Computed values

C49-TiSi2(131)/Si(111) interface with Sb substituted for Si, 1.3×10¹⁴ cm⁻² by DFT-HSE06 (remark: an idealized interface; the same calculation in r2SCAN failed its lab check) -> ΦBn 0.69 eV, ΦBp 0.46 eV
scheelite-type CaMoO4 [I41/a] by r²SCAN0 -> theoretical Eg^dir 6.15 eV [experiment: band gap = 4.5 eV (tetragonal scheelite, single crystal, optical absorption)]
TiCo3Al5 [Imm2] by DFT-r2SCAN -> theoretical VBM–CBM gap 0.00 eV
Sc8P3S4 [C2/m], neutral S vacancy (site 3 of 3), 30-atom cell by r²SCAN+rVV10 -> average DOS within approximately ±0.4 eV of the Fermi level 0.444 states/eV per atom